Simulation summary

Y6Rh2Al (Immm); r2SCAN meta-GGA; volume: 25.7 Å3/atom
Rb3LaBr6 (C2/m, No. 12); optB88-vdW; volume: 42.3 Å3/atom
Tl2CaMgBr6 (R-3, No. 148); r2SCAN+rVV10; volume: 31.1 Å3/atom
PVO4 (I41/amd); r2SCAN meta-GGA; volume: 9.8 Å3/atom [observed: PVO4 (Cmcm): volume = 10.65 Å³/atom (diffraction)]
Ni2ZrSb (P63/mmc); r2SCAN meta-GGA; volume: 15.8 Å3/atom
Ca2NiPdO6 (R3, No. 146); PET-OMat-S (machine-learned potential); volume: 12.3 Å3/atom
CuSbTe (Pmn21, No. 31); r2SCAN+SOC; volume: 24.2 Å3/atom
Pb3SnMgTe5 (R3m, No. 160), -3% [11-20] uniaxial strain; PET-OMAD-S (machine-learned potential); volume: 31.1 Å3/atom
LuBiPo3 (R3m, No. 160); HSE06+D3; volume: 33.6 Å3/atom
Mg5Bi (R32); r2SCAN meta-GGA; volume: 23.8 Å3/atom
TiMo3Se2Te6 (P3m1); r2SCAN+rVV10; volume: 24.8 Å3/atom
La3LuSc2O9 (P3m1, No. 156); HSE06 hybrid DFT; volume: 14.0 Å3/atom